| Compound | Space group | Case | Functional | Remark | Formation energy from the elements [eV/atom] | experiment |
|---|---|---|---|---|---|---|
| CuMnTeS | P3m1 | - | r2SCAN meta-GGA | - | -0.52 | - |
| Pt$_{0.619}$Ti$_{0.381}$Se$_{2}$ | P-3m1 | random alloy | r²SCAN+rVV10 | - | -0.73 | - |
| LaLuAl$_{2}$O$_{6}$ | Imm2 | - | DFT (PBEsol) | - | -3.40 | - |
| Cd$_{2}$Mn$_{3}$O$_{8}$ | C2/m | - | r2SCAN meta-GGA | - | -1.85 | - |
| Mn2FeMoO6 | R3 | - | r²SCAN-L | doubtful: it includes the strain energy of another functional's geometry | -1.77 | - |
| Al$_{2}$Pd$_{5}$Ce | #139 | - | r²SCAN+rVV10 | - | -0.88 | - |
| Rb2Na2ThS4 | C2/m | - | r²SCAN+rVV10 | - | -1.67 | - |
| PaTeClO$_{6}$ | Imma | - | r2SCAN meta-GGA | - | -1.86 | - |
| BaAuSn | P63/mmc | - | WC | doubtful: it relaxed to a cell whose proportions differ from the given one's by over 8% | -0.68 | - |
| TiRhCoGe | R3m | - | r2SCAN meta-GGA | doubtful: it includes the strain energy of another functional's geometry | -0.64 | - |
| YAgTe2 | Amm2 | - | r²SCAN+rVV10 | - | -1.01 | - |
| NaAc(TeO$_{3}$)$_{2}$ | C2/c | - | r2SCAN meta-GGA | - | -1.96 | - |
| La$_{2}$Pt$_{4}$CuP$_{3}$ | P-4m2 | - | r2SCAN meta-GGA | - | -1.04 | - |
| Rb$_{2}$NaTiCl$_{6}$ | C2/m | - | r²SCAN+U+rVV10 | - | -2.12 | - |
| ordered Sn$_{0.5}$Si$_{6.5}$C | P-42m | - | HSE06 hybrid DFT | doubtful: it includes the strain energy of another functional's geometry | 0.26 | - |
| Au$_{2}$CuSn$_{4}$ | R-3m | - | HSE06 hybrid DFT | - | -0.07 | - |
| Y$_{2}$CoPt$_{3}$Al$_{4}$ | P-4m2 | - | r2SCAN meta-GGA | - | -1.02 | - |
| La6MnBr10 | P-1 | - | r²SCAN+rVV10 | - | -1.80 | - |
| Ni$_{2}$InO$_{4}$ | Fd-3m | - | r²SCAN+U | - | -1.34 | - |
| Cs$_{2}$Zn$_{3}$SnAs$_{4}$ | C222 | - | r²SCAN+rVV10 | - | -0.46 | - |
| hemimorphite (Zn$_{4}$Si$_{2}$O$_{7}$(OH)$_{2}$·H$_{2}$O) | - | - | DFT (PBE) | - | -1.72 | formation enthalpy = -3865 kJ/mol for Zn4Si2H4O10, or -2.003 eV/atom (298.15 K, melt solution calorimetry) |
| ThCa$_{2}$H$_{8}$ | #71 | - | r2SCAN meta-GGA | - | -0.64 | - |
| Y$_{2}$Ag$_{3}$ | I4/mmm | - | rev-vdW-DF2 | - | -0.34 | - |
| LaAlPb2 | P-3m1 | - | HSE06 hybrid DFT | - | -0.28 | - |